Formula & Symmetry & System & Functional & Remark & Result & measured \\
\hline
YFe11Si & #12 & - & r²SCAN & metallic, and in good metals electrons carry most of the heat & bulk-to-shear modulus ratio 1.94; longitudinal speed of sound 5.61 km s⁻¹; transverse elastic wave velocity v_t 3.10 km s⁻¹; Debye sound velocity v_D 3.46 km s⁻¹; Debye temperature 436 K; minimum phonon thermal conductivity 1.2 W/(m·K) & - \\
Rb2CoCrSe4 & #70 & - & r2SCAN+rVV10 & - & separation of the two highest valence bands in the VBM spin channel 0.26 eV & - \\
Zr3Ru2Pb2 & I4/mmm & - & PBEsol & - & density 10.10 g/cm^3; decomposition energy (negative if stable) 126 meV atom⁻¹; DOS at E_F 1.06 per eV per atom & - \\
InSb3STe5 & Cm & - & PET-OMAD-S+D3(BJ) (machine-learned potential) & - & lowest optical phonon frequency at Γ (imaginary shown as negative) 42.63 cm⁻¹ & - \\
K4P2O6·4H2O & Cc & - & r²SCAN & - & bulk elastic modulus 34 GPa & - \\
TbVB4 & #55 & - & r²SCAN & - & free-carrier plasma energy without interband screening 1.93 eV; lowest bare plasma energy over all polarisations 1.52 eV; lowest bulk plasmon energy 19.80 eV; solar absorptivity of the opaque material 50 %; fraction of daylight transmitted by a 10-nm-thick film 27 %; width of the hyperbolic frequency range 0.00 eV & - \\
ordered Hf2In0.5Al0.5 & #187 & - & SOGGA11 & - & mean atomic volume 21.8 Å^3/atom & - \\
RbNa2SbCl6 & R3 & - & r2SCAN+rVV10 & - & effective mass of conduction electrons within the a–b plane 1.5 m_e; electron m* (∥ c) 2.7 m_e & - \\
Sr2Ca2SbAsO & I4mm & (110) surface, ending in half a plane of Ca over Sr2SbAsO, from the bulk band edges & HSE06 & - & CBM depth below vacuum 1.22 eV & - \\
Tl3YbSe3 & #11 & - & r2SCAN+rVV10 & - & Yb-projected spin moment magnitude from a calculation with spin-orbit coupling 0.57 μB & - \\
PdAu2Bi & #123 & - & r²SCAN & - & color coordinate L* 82; CIELAB a* 0.00; b* coordinate in CIELAB colour space 4; CIELAB chroma C* 4 & - \\
FeNi2GaN & #123 & - & r²SCAN & - & Fermi-level density of states 0.20 per eV per atom & - \\
Ce2Cu2O2TeSe & #99 & - & r²SCAN & - & zz component of the Cu electric-field-gradient tensor in its principal axis system 0.82 ×10²¹ V/m²; asymmetry parameter of the electric field gradient at Cu 0.36; absolute value of the nuclear quadrupole coupling constant of copper 4.38 MHz; highest Cu NQR frequency 2.24 MHz; zz component of the O electric-field-gradient tensor in its principal axis system -0.60 ×10²¹ V/m²; asymmetry parameter of the electric field gradient at O 0.45 & - \\
barium arsenate (Ba3(AsO4)2) & #166 & - & r²SCAN & - & equilibrium volume at 300 K 16.09 Å^3/atom; density at 300 K 5.48 g/cm^3; static-lattice bulk modulus 77 GPa & volume = 15.63 Å³/atom (diffraction), density = 5.6 g/cm³ (trigonal) \\
Sr3Sc2Bi4 & #12 & - & r2SCAN+rVV10 & - & Fermi-level density of states 0.45 per eV per atom & - \\
diamond cubic Si & Fd-3m & Se on Si's site next to a vacancy of Si & HSE06 & shallow levels aren't counted & highest stable charge state 1 e; most negative thermodynamically stable charge state -1 e & - \\
triiron tetraselenide (Fe3Se4) & #176 & keeping the Ti3Se4 lattice & SCAN+rVV10 & - & N(E) within ~0.4 eV of E_F 0.765 states/eV per atom; spin polarisation of the electronic states near the Fermi level -6.20 %; maximum site-projected spin moment 2.781 μB & unstrained Fe3Se4 (monoclinic, pseudo NiAs type, C2/m): ordered moment = 2.89 μB (powder, for Fe, 4.2 K, Fe(1) site, 2(c), neutron diffraction) \\
Rb2TlCu2Cl6 & #2 & - & r2SCAN+U+rVV10 & - & Fermi-level DOS including spin-orbit effects 0.23 per eV per atom & - \\
WGaAl2 & #139 & - & PBEsol & - & lowest optical phonon frequency at Γ (imaginary shown as negative) 133.3 cm⁻¹ & - \\
Cd2Mg2SeTe3 & P3m1 & +1.5% shear strain between [1-100] and [11-20] & PET-OMAD-S (machine-learned potential) & - & E(ε) − E(0) 0.221 meV atom⁻¹; τ 0.162 GPa & - \\
ordered In0.5Al0.5Te & #8 & - & r²SCAN & - & electron band mass 0.31 m_e & - \\
Lu2Ni12P7 & #174 & - & r²SCAN & - & lutetium 5d density of states at the Fermi energy per eV per lutetium atom 0.39; lutetium 4f density of states at the Fermi energy per eV per lutetium atom 0.003; nickel 3d density of states at the Fermi energy per eV per nickel atom 0.55; phosphorus 3p density of states at the Fermi energy per eV per phosphorus atom 0.28 & - \\
La4IrS3 & #139 & 193Ir Mössbauer effect & r2SCAN+rVV10 & - & Ir Mössbauer shift δ (w.r.t. Ir metal) 3.58 mm/s & - \\
VFeRh14 & #123 & - & r²SCAN & - & V–Rh nearest-neighbor distance 2.65 angstrom; Fe–Rh nearest-neighbor distance 2.66 angstrom; minimum Rh–Rh interatomic distance 2.66 angstrom & - \\
VMoN2 & #187 & (11-20) surface plane, 8.4 Å thin film & r2SCAN+D3(BJ)-ATM & - & specific surface energy 3.03 J m⁻² & - \\
CoNi5Ga2 & Pbam & - & r²SCAN & - & Fermi-level density of states 0.56 per eV per atom & - \\
yttrium manganite (YMnO3) & #14 & - & r2SCAN+U & - & separation of the two highest valence bands in the VBM spin channel 0.01 eV & - \\
NiRhTe4 & #12 & - & r2SCAN+rVV10 & - & stiffness coefficient c11 62.2 GPa; stiffness coefficient c12 43.2 GPa; stiffness coefficient c13 37.6 GPa; stiffness coefficient c22 126 GPa; stiffness coefficient c23 41.9 GPa; stiffness coefficient c33 117 GPa & - \\
C36 TiCo2 & #194 & - & r2SCAN + SOC & - & spin part of the magnetisation 0.62 T & - \\
Ba2Cu3AgSb4 & #115 & - & r2SCAN+rVV10 & - & formation energy -0.56 eV atom⁻¹ & - \\
Mn2CoSn & #44 & - & r²SCAN & - & √⟨u_a²⟩ of Mn at 298 K 0.094 angstrom; root-mean-square displacement of manganese atoms along b at 298 K 0.081 angstrom; rms vibrational amplitude of manganese in the c direction at 298 K 0.086 angstrom; √⟨u_a²⟩ of Co at 298 K 0.100 angstrom; root-mean-square displacement of cobalt atoms along b at 298 K 0.086 angstrom; rms vibrational amplitude of cobalt in the c direction at 298 K 0.081 angstrom & - \\
(NH4)2In2B2P4O16(OH)2 & #2 & - & r²SCAN & without LO-TO splitting & highest Γ-point phonon frequency 3612 cm⁻¹ & - \\